Crystal  Symmetry  Functional  Remark  Result
cubic Fr2UI6  Fm-3m, No. 225  r²SCAN+U  -  energy above the convex hull 0.0 meV/atom; density 5.37 g/cm³
rhombohedral KNaAl2Br8  R-3, No. 148  r²SCAN+rVV10  -  energy above the convex hull 8 meV/atom; atomization energy per atom 3.29 eV/atom; density 3.36 g/cm³
K4ThO4  C2/m  r2SCAN  -  energy above the convex hull 25 meV/atom; atomization energy per atom 4.54 eV/atom; density 4.00 g/cm³; DFT+SOC formation energy -2.239 eV/atom
MoO(PO4)  P4/n  r²SCAN+U+rVV10  One compound that might be among its lowest competing phases, Mo2O(PO4)(P2O7) (from the Materials Project, space group Pbcm, with 68 atoms in its primitive cell), went uncalculated, so the energy above the hull may be too low  energy above the convex hull 0.0 meV/atom
monoclinic RbHBrF  Cm, No. 8  r²SCAN+rVV10  -  energy above the convex hull 1 meV/atom; atomization energy per atom 3.22 eV/atom; density 3.36 g/cm³
CsCe2AgSe4  Cmcm  r²SCAN+rVV10  -  energy above the convex hull 0.0 meV/atom; atomization energy per atom 4.68 eV/atom; density 5.70 g/cm³
SrCaHfSnO6  F-43m  r2SCAN  -  energy above the convex hull 96 meV/atom; atomization energy per atom 6.04 eV/atom; density 6.42 g/cm³; DFT+SOC formation energy -2.981 eV/atom
monoclinic KAlS2  C2/c, No. 15  r²SCAN+rVV10  -  energy above the convex hull 47 meV/atom; atomization energy per atom 4.19 eV/atom; density 2.09 g/cm³
trigonal CaInP  P3m1, No. 156  r²SCAN+rVV10  -  energy above the convex hull 109 meV/atom; atomization energy per atom 3.62 eV/atom; density 4.02 g/cm³
monoclinic Li5NpSe5  C2/m, No. 12  r2SCAN  -  energy above the convex hull 92 meV/atom; atomization energy per atom 3.61 eV/atom; density 4.38 g/cm³; DFT+SOC formation energy -1.350 eV/atom
triclinic C18H26N6O10  P-1, No. 2  r²SCAN+rVV10  -  energy above the convex hull 198 meV/atom; atomization energy per atom 4.70 eV/atom; density 1.63 g/cm³
monoclinic Ag3ReCl2F6  C2/m, No. 12  r2SCAN  -  energy above the convex hull 5 meV/atom; atomization energy per atom 3.60 eV/atom; density 5.42 g/cm³; DFT+SOC formation energy -1.595 eV/atom
monoclinic AgBiGe2O6  C2/c, No. 15  r2SCAN  -  energy above the convex hull 61 meV/atom; atomization energy per atom 4.40 eV/atom; density 6.44 g/cm³; DFT+SOC formation energy -1.352 eV/atom
tetragonal Sc2Ti2O5Se2  I4/mmm, No. 139  r2SCAN  -  energy above the convex hull 72 meV/atom; atomization energy per atom 6.28 eV/atom; density 4.13 g/cm³
orthorhombic NaYb2F7  Cmm2, No. 35  r2SCAN  -  energy above the convex hull 57 meV/atom; atomization energy per atom 4.99 eV/atom; density 4.93 g/cm³; DFT+SOC formation energy -3.884 eV/atom
tetragonal PbCdSnBr6  P4_2nm, No. 102  r²SCAN+rVV10  -  energy above the convex hull 66 meV/atom; atomization energy per atom 2.78 eV/atom; density 4.95 g/cm³; DFT+SOC formation energy -0.876 eV/atom
Na3PuS4  P2/c  r2SCAN  -  energy above the convex hull 72 meV/atom; atomization energy per atom 3.74 eV/atom; density 4.04 g/cm³; DFT+SOC formation energy -1.481 eV/atom
BiCrO4  P21/c  r²SCAN+U+rVV10  -  energy above the convex hull 59 meV/atom; density 6.67 g/cm³; DFT+SOC formation energy -1.547 eV/atom
orthorhombic molybdenum tetrabromide (MoBr4)  Cmc2_1, No. 36  r²SCAN+U+rVV10  -  energy above the convex hull 104 meV/atom; density 4.75 g/cm³
orthorhombic Ag2HgSeBr2  Cmc2_1, No. 36  r²SCAN+rVV10  -  energy above the convex hull 24 meV/atom; atomization energy per atom 2.49 eV/atom; density 6.85 g/cm³; DFT+SOC formation energy -0.359 eV/atom
monoclinic K3Na2TlCl6  C2/m, No. 12  r²SCAN+rVV10  -  energy above the convex hull 34 meV/atom; atomization energy per atom 3.30 eV/atom; density 2.89 g/cm³; DFT+SOC formation energy -2.014 eV/atom
trigonal LaAlMoO6  P312, No. 149  r2SCAN  -  energy above the convex hull 69 meV/atom; atomization energy per atom 6.30 eV/atom; density 5.19 g/cm³
K2LiGdCl6  Fm-3m  r²SCAN+rVV10  -  energy above the convex hull 62 meV/atom; atomization energy per atom 3.97 eV/atom; density 2.82 g/cm³
triclinic C7H16F3NO3S  P-1, No. 2  r²SCAN+rVV10  -  energy above the convex hull 180 meV/atom; atomization energy per atom 4.16 eV/atom; density 1.46 g/cm³
orthorhombic zinc metagermanate (ZnGeO3)  Amm2, No. 38  r2SCAN  -  energy above the convex hull 87 meV/atom; atomization energy per atom 4.46 eV/atom; density 4.35 g/cm³
tetragonal Th3Am2O9  I-4m2, No. 119  r2SCAN  -  energy above the convex hull 48 meV/atom; atomization energy per atom 7.22 eV/atom; density 10.22 g/cm³; DFT+SOC formation energy -3.818 eV/atom
Sr2CoO4  I4/mmm  r2SCAN  -  energy above the convex hull 18 meV/atom; atomization energy per atom 5.11 eV/atom; density 5.54 g/cm³
triclinic PbMnGe2Cl8  P-1, No. 2  r²SCAN+U+rVV10  -  energy above the convex hull 59 meV/atom; density 3.56 g/cm³; DFT+SOC formation energy -1.114 eV/atom
tetragonal Ra2Cu2CmNbO8  P4/mmm, No. 123  r2SCAN  -  energy above the convex hull 18 meV/atom; atomization energy per atom 5.62 eV/atom; density 8.94 g/cm³; net magnetisation 0.00 μB per formula unit; DFT+SOC formation energy -2.493 eV/atom
monoclinic UNpO5  C2/c, No. 15  r2SCAN  -  energy above the convex hull 38 meV/atom; atomization energy per atom 6.83 eV/atom; density 8.20 g/cm³; DFT+SOC formation energy -3.429 eV/atom
RbCdBrCl2  P4/mmm  r²SCAN+rVV10  -  energy above the convex hull 36 meV/atom; atomization energy per atom 2.92 eV/atom; density 3.95 g/cm³
orthorhombic LaAuSe2  Pbcm, No. 57  r²SCAN+rVV10  -  energy above the convex hull 52 meV/atom; atomization energy per atom 4.84 eV/atom; density 8.29 g/cm³; DFT+SOC formation energy -1.474 eV/atom